Compound & Symmetry & Case & Functional & Remark & Theoretical E_gap [eV] & expt. \\
\hline
Hf3TaS6Te2 & C2/m & - & LDA & - & 0.00 & - \\
CaZr4Se8 & R-3m & - & HSE06 & - & 0.00 & - \\
BiSb5Te9 & P3m1 & - & HSEsol & - & 0.44 & - \\
Mg2Zn3Al2 & - & (010) thin film, about 10 Å thick (on the ordered crystal's own axes), with Cd for the outermost Mg & BEEF-vdW & - & 0.00 & - \\
Hf2SnS4Se2 & P3m1 & - & HSE06+D3 & - & 1.32 & - \\
CaGa2Sb2 & R-3m & - & HSE06 & - & 0.00 & - \\
trirutile Ta2VO6 & - & +3% biaxial strain in the (001) plane, other dimensions held & HSE06 & not the ground state & 1.20 & - \\
RbH2PO2 & Pnma & - & HSE06 & - & 6.84 & - \\
ordered AlAs0.6Sb0.4 & R3m & on the lattice of Ga5As3Sb2 & HSE06 & - & 1.39 & - \\
SrCo2Ga5 & Immm & - & HSE06 & - & 0.00 & - \\
DyBO3 & Pnma & - & HSE06 & 4f levels left out & 6.61 & - \\
Rb2LiAlBr6 & P-3m1 & - & HSE06 & - & 4.34 & - \\
Ba4Si2N4Br2ICl & P1 & on the lattice of Ba4C2N4Br2ICl & HSE06 & - & 3.43 & - \\
Hg5Ga2Te8 & I-4m2 & - & r2SCAN+rVV10 & - & 0.40 & - \\
Ta4Re & I4/m & - & SCAN & - & 0.00 & - \\
La4Al3FeC4N4 & I-42m & - & HSE06 & - & 0.00 & - \\
villiaumite (NaF) & - & on the r2SCAN structure & QSGW & - & 14.29 & band gap 11.5 eV \\
RbCN & Pmmn & on the lattice of KCN & revPBE0 & - & 7.57 & - \\
C12H12N6O2 & P21/c & - & HSE06 & - & 3.90 & - \\
Mg3VCl8 & R-3m & - & HSE06 & - & 4.50 & - \\
rhombohedral KIO3 & R3m & - & r2SCAN+D3 & - & 2.82 & KIO3 (P1): optical gap 4.02 eV (single crystal, 298 K, optical absorption edge) \\
CuBe8Al7Si8N24 & P1 & - & HSE06 & - & 1.74 & - \\
TlAgMoO5 & C2/c & - & HSE06 & - & 2.36 & - \\
Zr4RhGe & I422 & (100) surface, 9.8 Å film & HISS+SOC & - & 0.00 & - \\